formula	space group	system	measured	method	phonon thermal conductivity along the a axis [W/m·K]	κ_L,b [W/m·K]	c-axis phonon thermal conductivity k_ph [W/m·K]
CdZnTe2	Cm	300 K	Cd0.5Zn0.5Te (alloy, F-43m): thermal conductivity 2.473 W/(m K) (295 K, photopyroelectric diffusivity and effusivity)	r2SCAN+rVV10	4.5	5.1	4.9